DFT results

r2SCAN+rVV10 predicts that BaCrBr4 (barium chromium bromide) (space group I4/mcm) has a mass per unit volume of 4.30 g cm⁻³, an energy above the convex hull of competing phases of 64 meV per atom and a cohesive energy Ec of 3.69 eV atom⁻¹.

DFT-r2SCAN predicts that Ti5ZnSb2 (titanium zinc antimonide) (space group I4/mcm) has a net magnetization of 0.0 μB per atom.

Experiment gives unstrained HfW2 (Fd-3m) a volume of 18.23 Å³/atom (diffraction). DFT-PBE gives C15 HfW2 (uniaxial [111] strain of -0.5%) an atomic volume of 18 A^3/atom.

DFT-r2SCAN predicts that LuPt2B (lutetium platinum boride) (space group P6_222) has a mass per unit volume of 15.17 g cm⁻³, an energy above the convex hull of competing phases of -81 meV per atom, a cohesive energy Ec of 6.55 eV atom⁻¹ and a N(EF) of 0.19 per eV per atom.

When CsB3O5 (P212121) is measured, the optical gap is 7.42 eV (absorption edge). DFT-r2SCAN predicts that CsB3O5 (space group P4_12_12) has a calculated smallest valence-to-conduction band separation at the same k-point of 4.89 eV.

DFT-r2SCAN predicts that D03 Ti3Nb has a mass per unit volume of 5.54 g cm⁻³, an energy above the convex hull of competing phases of 60 meV per atom, a cohesive energy Ec of 5.06 eV atom⁻¹ and a N(EF) of 1.00 per eV per atom.

DFT-r2SCAN predicts that Hf2TeS3 (space group P3m1) has a net magnetization of 0.0 μB per atom.

DFT-r2SCAN gives BaTa2O6 (space group C2/m) an atomic volume of 16 A^3/atom.

DFT-PBEsol predicts that Pd2AuH2 (space group I4/mmm) has a logarithmic average phonon frequency ω_log of 21.0 meV, a clean-limit London penetration depth of 46 nm, a superconducting coherence length in the clean limit of 48 nm, a superconducting gap variation over the Fermi surface of 97 % and a λep⟨(ħω)²⟩ of 1206 meV².

DFT-HSE06 predicts that Tb6MgO6Cl8 (space group P-4m2) (remark: 4f levels left out) has a calculated electronic band gap of 5.8 eV.

DFT-r2SCAN gives CaVSi2O6 (space group C2/c) a mass per unit volume of 3.59 g cm⁻³, an energy above the convex hull of competing phases of 9 meV per atom and a cohesive energy Ec of 6.32 eV atom⁻¹.

DFT-r2SCAN predicts that intermetallic LiAg3 (space group Pm-3m) has a mass per unit volume of 8.30 g cm⁻³, an energy above the convex hull of competing phases of 6 meV per atom, a cohesive energy Ec of 2.66 eV atom⁻¹ and a N(EF) of 0.28 per eV per atom.

DFT-r2SCAN gives intermetallic PtBe (space group P2_13) an atomic volume of 12 A^3/atom.

DFT-PBEsol predicts that a (110) slab of Sn2F3I (space group Cmcm) (12.2-Å-thick slab) has a valence band maximum below the vacuum level of 5.4 eV.

DFT-r2SCAN predicts that TlBa2TaO6 (thallium barium tantalum oxide) (space group R-3) has an electronic part of the relative permittivity at the r²SCAN level of 4.89.

DFT-PBEsol predicts that HfRuPdSi2 (hafnium ruthenium palladium silicide) (space group I-4m2) has a ΔEf of -0.8 eV atom⁻¹.

DFT-PBE gives NaZrIn2 (space group P4/mmm) a net magnetization of 0.0 μB per atom.

In the lab, Ba2NiOsO6 (Fm-3m) shows an ordered moment of 2.13 μB (for Ni, 5 K, neutron powder diffraction in 45 kOe). In the lab, Ba2NiOsO6 (P-3m1) shows a saturation moment per atom of 0.071 μB (powder, 5 K, SQUID isothermal magnetization). DFT-r2SCAN gives Ba2NiOsO6 (barium nickel osmium oxide) (space group Fm-3m) a largest atom-resolved magnetic moment of 1.71 μ_B, a net magnetization of 0.36 T, a magnitude of the spin polarisation P at the Fermi energy of 100 % and an energy gain of the FM state over the most stable alternative spin configuration of 9 meV per magnetic atom.

r2SCAN+U predicts that KNi2CoO6 (potassium nickel cobalt oxide) (space group Cmcm) has a net magnetization of 0.0 μB per atom.

In experiments on K2SiF6 (Fm-3m), the volume is 14.99 Å³/atom (diffraction). DFT-PBEsol predicts that cubic K2SiF6 has an atomic volume of 15 A^3/atom.

When Au (Fm-3m) is measured, the plasma energy is 8.45 eV (Drude fit to optical data), the plasma energy is 8.6 eV (Drude model) and the plasma energy is 9.1 eV (Drude plasma energy). DFT-PBEsol predicts that Au (space group I4/mmm) has a DOS within ~0.2 eV of EF of 0.283 states/eV per atom, a ⟨vF⟩ of 13.43 10⁵ m/s, a direction-averaged Drude plasma frequency of 8.924 eV, an unscreened plasma energy in the basal plane of 8.936 eV, an ωp ∥ c of 8.900 eV and a directionally averaged resistivity–mean free path product of 8.400 10⁻¹⁶ Ω m².

HSE06, on the structure from r2SCAN gives Na2Be(N3)N (space group Aea2) an optical dielectric constant ε∞ calculated with HSE06 of 3.07.

DFT-PBEsol gives LiNi2Si (lithium nickel silicide) (space group Fm-3m) a bulk modulus B0 of 166 GPa.

r2SCAN+rVV10 predicts that Na3GdF6 (sodium gadolinium fluoride) (space group P2_1/m) has a ΔEf of -3.5 eV atom⁻¹.